Simulation summary

Cs$_3$Ba$_2$NpSe$_6$ (C2/m)
functional: r²SCAN+rVV10
electron effective mass m*: 4.30 m0

NaCaUCl$_6$ (P$\bar{3}$1c)
functional: r²SCAN+U
U-site μ$_{spin}$ magnitude (incl. SOC): 2.61 μB
spin contribution to the total magnetic moment with SOC: 2.90 μB per formula unit

tetragonal Cl₇Cu₂K₂Rb (#139)
functional: r²SCAN+rVV10
minimum copper–chlorine bond distance d$_{min}$: 2.36 angstrom
minimum potassium–chlorine bond distance d$_{min}$: 3.09 angstrom
minimum rubidium–chlorine bond distance d$_{min}$: 3.37 angstrom

Co$_4$Pt$_5$ (I4/mmm), Fe at infinite dilution
functional: r²SCAN
remark: it replaces Co; with a chemical potential of -0.1 eV for the replaced atom
heat of solution with respect to the pure elemental solute: -0.64 eV

CsLiSO$_4$ (Pnma), Li$_{i}$ defect, Δμ at the growth limit of lowest defect ΔH$_f$
functional: r²SCAN with HSE06 band edges
remark: further charges may be stable; The perfect crystal gains by a distortion that a defect or a carrier set off in another calculation, so it is probably unstable at 0 K, and these numbers are for the undistorted form
formation energy with the Fermi level at midgap: 0.66 eV

TaRhRuCu (F$\bar{4}$3m)
functional: HISS
average volume per atom: 14.0 Å^3/atom

K$_3$CeNp$_2$Te$_6$ (C2/m)
functional: r²SCAN+rVV10
formation energy from the elements: -1.51 eV atom⁻¹

Hf$_2$InC MAX phase (P6$_3$/mmc), -3% uniaxial strain parallel to [1$\bar{1}$00]
functional: r²SCAN
lattice parameter along the a axis: 3.241 angstrom
cell length c: 14.87 angstrom
theoretical density: 11.67 g/cc
average nearest-neighbour interatomic distance: 2.451 angstrom
shortest C–neighbor distance in the first coordination shell: 2.225 angstrom
longest C–neighbour distance in the first coordination sphere: 2.263 angstrom
measured: unstrained Hf2InC (P63/mmc): a = 3.304 Å (powder, X-ray diffraction), density = 11.57 g/cm³ (theoretical density from lattice parameters)